Simulation summary

Ni$_{2}$GaGe (space group #194) by hybrid DFT (HSE06) (remark: doubtful: it includes the strain energy of another functional's geometry) => formation energy -0.30 eV per atom
GdRu$_{4}$Sn$_{4}$Sb$_{2}$ (space group #121), pH: 7 by a Pourbaix diagram (r2SCAN, with tabulated energies of ions and oxides) => driving force to decompose in water at pH 7 and 0 V 0.40 eV per atom, share of its atoms other than O and H that dissolve or leave as gas at pH 7 and 0 V 9 %, volume of the solids with oxygen that it turns into at pH 7 and 0 V, over its own 0.6
Fr2MnI2Cl4 (space group I4/mmm), +1% biaxial strain in the (001) plane by DFT-PBEsol (remark: without LO-TO splitting) => highest zone-center phonon frequency 339 cm⁻¹
KMo$_{3}$O$_{6}$(PO$_{4}$)$_{2}$ (space group #11) by r2SCAN+U => electrons per atom (filled shells, K 3p) 6.0, band centre from the valence band top (filled shells, K 3p) -11.48 eV, electrons per atom (filled shells, Mo 4d) 3.4, band centre from the valence band top (filled shells, Mo 4d) -4.85 eV, electrons per atom (filled shells, P 3p) 1.0, band centre from the valence band top (filled shells, P 3p) -6.31 eV
AgCu$_{5}$Zn$_{4}$ (space group #123) by DFT (LDA) (remark: doubtful: it includes the strain energy of another functional's geometry) => formation energy -0.07 eV per atom
ordered Ta$_{0.5}$Nb$_{0.5}$N (space group #187) by DFT (r2SCAN) => volume 10.8 Å³ per atom
La$_{4}$Zn$_{3}$Ge (space group #123) by DFT (r2SCAN) => absorption of a small sphere in water (400 to 700 nm) 18 μm²/μm³, absorption of a small sphere in water (700 to 1350 nm) 5.2 μm²/μm³
ordered Sn$_{0.25}$Si$_{0.25}$Ge$_{0.5}$ (space group #6), [010] axis strained uniaxially by -1% by PET-OMAD-S (machine-learned potential) => energy relative to the unstrained cell 0.633 meV/atom, uniaxial stress, positive in tension -0.827 GPa
Rb$_{2}$MnBr$_{6}$ (space group #225) by r2SCAN+U+rVV10 => electron density of states mass 4.3 m_e, effective density of conduction states at 300 K 2.3e+20 per cm³, distance to the next conduction band of its spin 0.32 eV, hole mass 1.4 m_e, hole density of states mass 5.4 m_e, effective density of valence states at 300 K 3.2e+20 per cm³
TaVSiC3 (space group P3m1) by DFT-PBEsol => bulk modulus 215 GPa
Ca$_{2}$Rh$_{5}$InAs$_{2}$ (space group #127) by DFT (r2SCAN) => unscreened plasma energy of free electrons 3.34 eV, least unscreened plasma energy over polarisations 1.89 eV, lowest plasmon 12.34 eV, plasmonic quality −ε1/ε2 at 633 nm 0.03, sunlight absorbed by an opaque piece 45 %, daylight through a 10 nm film 27 %
MgB$_{2}$O(OH)$_{6}$ (space group #86) by DFT (r2SCAN) => electrons per atom (filled shells, H 1s) 0.4, band centre from the valence band top (filled shells, H 1s) -6.18 eV, electrons per atom (filled shells, B 2p) 1.1, band centre from the valence band top (filled shells, B 2p) -5.40 eV, electrons per atom (filled shells, O 2p) 5.0, band centre from the valence band top (filled shells, O 2p) -3.20 eV
CaScF$_{5}$ (space group #71) by DFT (r2SCAN) => elastic constant (C11) 206 GPa, elastic constant (C12) 45.7 GPa, elastic constant (C13) 14.3 GPa, elastic constant (C22) 112 GPa, elastic constant (C23) 8.9 GPa, elastic constant (C33) 257 GPa
PdRh2S4 (space group Fd-3m) by DFT (r2SCAN) (remark: metallic, and in good metals electrons carry most of the heat) => bulk over shear modulus 7.46, longitudinal sound speed 4.99 km/s, transverse sound speed 1.68 km/s, mean sound speed 1.91 km/s, Debye temperature 220 K, minimum lattice thermal conductivity 0.69 W/(m K)
Ni$_{20}$AlB$_{14}$ (space group #225) by DFT (r2SCAN) => volume 8.5 Å³ per atom
CaTaO$_{2}$N (calcium tantalum oxynitride) (space group #26) by DFT (r2SCAN) => largest Pockels coefficient 54.3 pm/V, largest n3r 1054 pm/V, largest n3r over the permittivity along the field 11.9 pm/V
R-3m SrCN2(01-12) on Cc Ga2Se3(010) by r2SCAN+rVV10 => work of separation 0.977 J/m², shortest distance across 2.00 Å, interface dipole -1.64 eV
Ba3Lu4O9 (space group R3), +1.5% uniaxial strain along [1-100] by DFT (r2SCAN) => volume 16.3 Å³ per atom [lab value: unstrained Ba3Lu4O9 (R3): volume 16.24 Å³/atom (diffraction)]
SrB2Se6 (space group Cmc21) by r2SCAN+rVV10 shifted to the HSE06 gap => refractive index at long wavelengths 2.41, electronic permittivity 5.81, refractive index at 589 nm 2.56, birefringence at long wavelengths 0.228, birefringence at 589 nm 0.291, Abbe number 11
Na$_{3}$Gd(BO$_{3}$)$_{2}$ (space group #14) by DFT (r2SCAN) => electrons per atom (filled shells, Gd 5d) 1.2, band centre from the valence band top (filled shells, Gd 5d) -2.93 eV, electrons per atom (filled shells, Gd 4f) 7.1, band centre from the valence band top (filled shells, Gd 4f) -2.37 eV, electrons per atom (filled shells, B 2p) 1.1, band centre from the valence band top (filled shells, B 2p) -4.08 eV
Ge$_{3}$Te$_{2}$Se (space group #59) by HSE06 + spin-orbit coupling => undoped conductivity over relaxation time (300 K) 0.00034 ×10¹⁸ per Ω m s, undoped conductivity over relaxation time (600 K) 0.11 ×10¹⁸ per Ω m s, undoped conductivity over relaxation time (900 K) 1.2 ×10¹⁸ per Ω m s
RhCuSi (space group P4/nmm) by DFT (r2SCAN) => mean interband ε2 from 800 to 2500 nm 16
Hf$_{2}$Zr$_{4}$TiVN$_{4}$ (space group #44) by MACE-MPA-0 (machine-learned potential) => volume 14.9 Å³ per atom
AgInGeSe$_{4}$ (space group #82) by DFT (r2SCAN) => powder d 40.0 pm/V, largest d with pump and harmonic polarised alike 54.7 pm/V, Miller ratio 0.177 pm/V